* TlSr2ScO5 [Ima2]: HSE06 calculated band gap E_g 2.4 eV
* La2NiAl [R3m]: r2SCAN calculated band gap E_g 0.0 eV
* Cs4Pu3O10 [P-1]: r2SCAN+U calculated band gap E_g 0.6 eV
* Fe3Co4Al [P4/mmm]: r2SCAN calculated band gap E_g 0.0 eV
* PbSnTe2 [R-3m], (11-20) facet, 6.7 Å slab: PBEsol calculated band gap E_g 0.0 eV
* Hg4ZnS5 [R3m]: HSE06 calculated band gap E_g 0.7 eV
* TaMnRh2 [I4/mmm]: r2SCAN calculated band gap E_g 0.0 eV
* ordered Hf0.75Zr0.25O2 [Amm2], (001) plane strained biaxially by +3%: evGW0@r2SCAN calculated band gap E_g 5.7 eV
* YRhZn, (10-10) film, about 12 Å thick (on the ordered crystal's own axes), with Ir for the outermost Rh: PBEsol calculated band gap E_g 0.0 eV
* wurtzite CdS [P63mc], uniaxial strain ε = -0.5% along [1-100]: PBEsol+SOC calculated band gap E_g 1.0 eV [measured: unstrained CdS (P63mc): band gap 2.42 eV]
* KTl2Sc3F12 [R-3m]: HSE06 calculated band gap E_g 6.6 eV
* Li2PbGeS4 [I-42m]: HSE06, corrected for spin-orbit coupling calculated band gap E_g 2.1 eV [measured: band gap 2.41 eV]